Simulation summary

| formula | symmetry | case | experiment | functional | result |
|---|---|---|---|---|---|
| ZnCdMgTe$_3$ | P3m1 | - | - | HSE06@PBE | calculated lowest direct band-gap energy E$_{dir}$ 1.806 eV |
| ordered Cs$_{3.5}$K$_{3.5}$AsTe$_2$ | P3m1 | - | - | DFT-PBE | magnetic moment per atom 0.00 μB/atom |
| δ-SnAu | - | - | band gap = 0 eV (B8_1, a metal, no gap) | revPBE | calculated electronic band gap 0.00 eV |
| Sr$_4$Sb$_2$O | I4mm | - | - | r2SCANh | calculated electronic band gap 1.77 eV |
| Ge$_5$Si | P3m1 | +2.25% (11$\bar{2}$0) biaxial strain, out-of-plane dimension fixed | - | PET-OMAD-S (machine-learned potential) | strain energy E$_s$ 11.23 meV atom⁻¹; average in-plane stress (tensile positive) 3.376 GPa |
| CaBa$_5$C$_{12}$O$_{12}$N$_{12}$ | R32 | - | - | r2SCAN+rVV10 | D$_{calc}$ 3.76 g/cm³; formation energy with respect to competing phases 3 meV atom⁻¹; E$_{coh}$ per atom 6.12 eV atom⁻¹ |
| SnBiI$_2$ | R$\bar{3}$m | - | - | DFT-r2SCAN | atomic volume 42.2 A^3/atom |
| Cd$_2$Hg$_2$Np | R$\bar{3}$m | - | - | DFT-r2SCAN | atomic volume 24.4 A^3/atom |
| ZnMnS$_2$ | Cm | (001)-plane biaxial strain: -0.5% | - | DFT-HSE06 | maximum local spin moment 4.195 Bohr magnetons |
| ThNiGe | F-43m | temperature: 300 | - | Boltzmann equation in PET-OMat (on a structure that the potential relaxed and DFT didn't) | κ-weighted median phonon MFP (MLIP, BTE, 300 K) 27.9 nm |
| Ge$_4$As$_2$Te$_7$ | R$\bar{3}$m | - | - | r2SCAN+rVV10 | formation energy -0.01 eV atom⁻¹ |
| Rh$_5$Cu$_4$O$_{10}$ | C2/m | - | - | DFT-r2SCAN | largest atomic magnetic moment 0.27 Bohr magnetons; magnetization 0.05 T; magnitude of the spin polarization at the Fermi level 30 %; energetic preference for ferromagnetism over the lowest-lying alternative ordering 0.0 meV per magnetic atom |
| MgB2H8 | P42nm | +1% biaxial strain in the (100) plane, other dimensions held | - | HSE06@PBE | calculated electronic band gap 6.67 eV |
| rock-salt SnSb | Fm-3m | - | - | PET-OMAD-S (machine-learned potential) | modulus of rigidity (Hill average) 27.15 GPa; Young's modulus (Voigt–Reuss–Hill average) 69.89 GPa; C$_{11}$ 126.8 GPa; C$_{12}$ 18.68 GPa; C$_{44}$ 16.45 GPa; maximum phonon frequency at Γ (simulation cell) 122.4 cm^-1 |
| Heusler AlTiRu$_2$ | Fm$\bar{3}$m | - | - | isotropic Eliashberg theory in PBEsol | superconducting transition temperature from isotropic Eliashberg theory 1.6 K |
| GaCdI$_3$ | R$\bar{3}$ | - | - | r2SCAN+rVV10 | D$_{calc}$ 5.12 g/cm³; formation energy with respect to competing phases 85 meV atom⁻¹; E$_{coh}$ per atom 2.24 eV atom⁻¹ |
| PdKF$_3$ | I4/mcm | - | - | DFT-HSE06 | largest atomic magnetic moment 1.39 Bohr magnetons; magnetization 0.00 T |
| RuCoZr$_2$ | Fm$\bar{3}$m | - | - | DFT-r2SCAN | D$_{calc}$ 8.35 g/cm³; E$_{coh}$ per atom 6.09 eV atom⁻¹; Fermi-level density of states 0.41 per eV per atom |
| Fe$_2$Se$_2$O$_7$ | P$\bar{1}$ | - | - | the learned potential PET-OMATPES, at its own relaxed structure and not DFT's | equilibrium volume predicted by a machine-learned interatomic potential 16.63 A^3/atom; formation energy from a machine learning potential at its own optimized geometries -1.086 eV atom⁻¹; MLIP energy above competing phases (MLIP-relaxed structures) 62 meV atom⁻¹ |
| Ru$_4$FeSi$_5$ (10$\bar{1}$10) surface | R$\bar{3}$m | - | - | RPBE | ΔE_H (RPBE) -0.12 eV; adsorption energy of CH$_3$ calculated with the RPBE functional 1.01 eV; E$_{ads}$(H) − E$_{ads}$(CH$_3$) (RPBE) -1.12 eV |
| half-Heusler IrTiSb | - | - | - | optB88-vdW | atomic volume 19.8 A^3/atom |
| CdBa$_4$S$_5$ | R$\bar{3}$m | - | - | r2SCAN+rVV10 | calculated electronic band gap 2.50 eV |
| SnCdK$_2$O$_4$ | C2 | - | - | DFT-r2SCAN | calculated electronic band gap 2.22 eV |
| Co$_2$NiMg$_2$O$_5$ | Immm | - | - | r2SCAN+U | atomic volume 9.4 A^3/atom |
| Ge$_7$Sb$_2$Se$_{10}$ | Cm | - | - | rev-vdW-DF2 | calculated E$_g$ (direct) 0.13 eV |
| ErS$_2$ | P2$_1$/c | - | - | DFT-r2SCAN | D$_{calc}$ 6.54 g/cm³; formation energy with respect to competing phases 36 meV atom⁻¹ |
| Si2O3I2 | P321 | - | - | DFT-HSE06 | calculated E$_g$ (direct) 5.15 eV |
| B2AsSb | R3m | -1.5% uniaxial strain along [0001] | - | DFT-r2SCAN | directionally averaged hole effective mass (harmonic mean) 0.208 m0; strain energy E$_s$ 3.315 meV atom⁻¹; uniaxial stress (tension positive) -4.424 GPa |
| SnCa$_2$PCl$_3$ | P4/mmm | neutral interstitial Cu, 28-atom host supercell | - | PBE+D3(BJ) | DOS within ~0.4 eV of E$_F$ 0.151 states/eV per atom |
| TiGeO4 | Pmn21 | - | - | r2SCAN, of the electrons alone, at long wavelengths | n 2.319; optical anisotropy Δn 0.246 |
| copper monochloride | P$\bar{3}$m1 | - | CuCl (P63mc): volume = 21.25 Å³/atom (diffraction) | DFT-r2SCAN | atomic volume 19.7 A^3/atom |
| TiPt2 | I4/mmm | - | - | r2SCAN+D4 | atomic volume 15.2 A^3/atom |